First-principles data

r2SCAN+rVV10 predicts that CdMgO6TeZn [Pna21] has a mass per unit volume of 5.97 g/cm³, a ΔE vs. competing phases of 33 meV per atom and an atomization energy per atom of 4.19 eV/atom.
HSE gives Ag4S8Te3 [R-3m] a computed bandgap energy of 0.00 eV.
r2SCAN+rVV10 with HSE06 band edges gives Cu_i in I3Sc [R-3] (in the growth that favours it most) (remark: further charges may be stable) a formation energy for EF in the middle of the band gap of 0.95 eV.
r2SCANh gives corundum-type In2O3 a formation energy of -1.83 eV/atom. Experimentally, In2O3 (R-3c) has a formation enthalpy of -925.92 kJ/mol, or -1.9193 eV/atom (α, 298 K).
r2SCAN+rVV10 predicts that GeP2 [Pbam] (at 600 K) has a phonon thermal conductivity of 10 W m⁻¹ K⁻¹, a κL (isotopically pure) of 11 W m⁻¹ K⁻¹, a phonon thermal conductivity for a grain size of 100 nm of 7.0 W m⁻¹ K⁻¹, a phonon thermal diffusivity of 5.4 mm²/s, a constant-volume heat capacity of 1.88 MJ/(m³ K) and a heat-capacity-weighted anharmonic linewidth-to-frequency ratio in percent of 0.89.
RPBE gives a (110)-oriented NbW3 surface [Fm-3m] a DFT (RPBE) adsorption energy for O* of -1.76 eV.
r2SCAN+rVV10 predicts that AgAu2PS4 [I222] has a computed bandgap energy of 1.44 eV.
r²SCAN gives HfMn4Nb [F-43m] a bulk modulus K of 89 GPa.
r²SCAN predicts that AuCuMgPt [Pmmm] has an unscreened free-electron (Drude) plasma energy of 5.72 eV, a lowest principal unscreened plasma frequency of 4.78 eV, a plasmonic quality factor −ε1/ε2 at 633 nm of 0.43, a fraction of incident sunlight absorbed by an opaque specimen of 33 %, a daylight transmittance of a 10 nm film of 24 % and a spectral width of the hyperbolic regime of 0.00 eV.
HSE06+D3 predicts that AuRb [F-43m] has a cell volume per atom of 56.1 Å³ per atom. When AuRb (Pm-3m) is measured, the volume is 34.64 Å³/atom (diffraction).
r2SCAN+rVV10 gives Bi2I6SbTe2Tl [C2] a bulk modulus K of 11 GPa.
r²SCAN gives F6RuTlZn [Imma] a main component Vzz of the EFG tensor at Tl of -3.16 ×10²¹ V/m², an electric field gradient asymmetry η at the thallium nucleus of 0.49, a main component Vzz of the EFG tensor at Zn of -3.91 ×10²¹ V/m², an electric field gradient asymmetry η at the zinc nucleus of 0.37, an absolute value of the nuclear quadrupole coupling constant of zinc of 11.5 MHz and a max. NQR freq. (Zn) of 3.37 MHz.